SnSi₄CGe₄ (R3m, #160), under 4 GPa / DFT (PBE) / electronic density of states near the Fermi level (within about 0.2 eV): 0.141 states/eV per atom
K₂CeBr₆ (C2/m, #12) / r2SCAN+rVV10 / formation energy from the elements: -1.89 eV atom⁻¹
PAsO₄ (Pnma, #62) / rev-vdW-DF2 / me*: 1.20 m₀
ZnP₂ (Pna2₁, #33) / r2SCANh / formation energy from the elements: -0.34 eV atom⁻¹ [measured: ZnP2 (phase not stated): formation enthalpy -0.3513 eV/atom (298 K, relative to white phosphorus)]
CsYZnTe₃ (Cmcm, #63) / r2SCAN+rVV10 / calculated density: 5.21 g/cm3 / decomposition energy (negative if stable): -20 meV/atom / cohesive energy of the solid: 3.70 eV atom⁻¹ [measured: density 5.229 g/cm³ (orthorhombic, 153 K, X-ray density)]
cubic Laves phase LaMg₂ / DFT (PBEsol) / ρ(300 K): 63.7 micro-ohm cm
LiCrTcO4 (Cmc21) / r2SCAN+U / largest local moment: 2.47 μB / μ0M: 0.00 T / FM stabilisation energy against the most favourable competing order: -121.7 meV per magnetic atom
Li₈V₉O₁₂(AsO₄)₇ (Pm, #6) / r2SCAN+U / computed VBM–CBM gap: 1.75 eV
HfMoN₂ (P-3m1, #164), +2.25% [1-100] uniaxial strain, lateral dimensions fixed / optB88-vdW (remark: doubtful) / Fermi-surface average of vF: 3.266 10⁵ m/s
Na₄Ra₂SnAs₄ (P6₃cm, #185) / r2SCAN+rVV10 / formation energy from the elements: -0.74 eV atom⁻¹
HfONH (Pnma, #62) / hybrid DFT (HSE06) / computed smallest valence-to-conduction band separation at the same k-point: 3.95 eV
Ga₃As₂Sb (I-4m2, #119) / DFT-LDA / formation energy from the elements: -0.22 eV atom⁻¹
Al4As3Sb on GaIn3As4 at +0% strain, anion first / DFT (PBEsol) / magnitude of ε_barrier: 3.18 %
La₄PoO₄Se (P4/mmm, #123), temperature: 300 / r2SCAN+rVV10 / four-phonon scattering fraction for heat-carrying modes at 300 K from the Boltzmann transport equation with r2SCAN: 11 % / κ-weighted median phonon MFP (r2SCAN, BTE, 300 K): 14.4 nm
tetragonal TlReO₄ / GLLB-SC / computed Eg,dir − Eg (GLLB-SC): 0.06 eV
CuPt-type In₀.₅Al₀.₅P / HSE06@PBE / computed VBM–CBM gap: 2.06 eV [measured: In0.5Al0.5P (alloy, F-43m): smallest direct gap 2.69 eV (film, 5 K)]
NaBeF₃ (I-4, #82) / r2SCAN+rVV10 / volume per atom: 15.6 Å3/atom
ordered Mg₀.₅Zn₀.₅Se (P6₃mc, #186) / DFT (PBEsol) / Debye characteristic temperature from elastic data: 250.3 K
RbLi2Br3 (Immm) / the Bethe-Salpeter equation (on r2SCAN's bands) / total oscillator strength f_tot of the first bright exciton: 2.63 per nm³ / exciton singlet–triplet splitting: 89.8 meV / lowest singlet exciton binding energy from the Bethe–Salpeter equation: 0.650 eV / splitting between the lowest singlet and the lowest bright exciton: 0.000 meV
La2CrO6 (I-42m), -1.5% biaxial strain in the (001) plane / WC (remark: doubtful) / me*: 1.32 m₀
InSbSeTe₂ (R3m, #160), free-standing 2D crystal, layer number N = 1 / revPBE+D3 / computed lowest direct bandgap: 0.807 eV
cubic HgF₂ / DFT (PBEsol) / modulus of rigidity (Hill average): 13.86 GPa / Hill-averaged Young's modulus: 39.77 GPa / C11: 151.7 GPa / C12: 76.69 GPa / C44: 6.04 GPa
imiterite (Ag₂HgS₂) / hybrid DFT (HSE06) / computed VBM–CBM gap: 1.45 eV
Be₂Al₂O₅ (C2/m, #12) / hybrid DFT (HSE06) / formation energy from the elements: -2.78 eV atom⁻¹
L12 PtCu₃, +1.2% uniaxial deformation along [001] / PET-OMat-S (machine-learned potential) / volume per atom: 12.9 Å3/atom
Mg3Ti5C2O4 (R-3m) / DFT (r2SCAN) / volume per atom: 10.9 Å3/atom
Ge7Si (P-43m) / hybrid DFT (HSE06) / computed smallest valence-to-conduction band separation at the same k-point: 1.12 eV
CuNbO₃ (R3c, #161) / DFT (r2SCAN) / effective hole mass mh* along the direction of largest mass: 5.14 m₀ / splitting between the top two valence bands at the VBM: 0.20 eV / smallest splitting between the lowest and next conduction bands near the conduction band minimum: 0.67 eV / smallest energy separation to the next band among states near the valence band maximum: 0.00 eV / electron Fermi surface complexity factor: 5.7
Cs2Po (P-62m) / r2SCAN+rVV10 / formation energy from the elements: -1.13 eV atom⁻¹
Mn₃FeO₇(OH) (Pm, #6) / DFT (r2SCAN) / volume per atom: 8.8 Å3/atom
Co₂O(PO₄) (I4₁/amd, #141) / DFT (r2SCAN) / calculated density: 4.43 g/cm3 / decomposition energy (negative if stable): 22 meV/atom / cohesive energy of the solid: 5.13 eV atom⁻¹ / total DOS at the Fermi energy: 0.15 per eV per atom
LiTl₂AlF₆ (P4/mmm, #123) / hybrid DFT (HSE06) / computed smallest valence-to-conduction band separation at the same k-point: 5.06 eV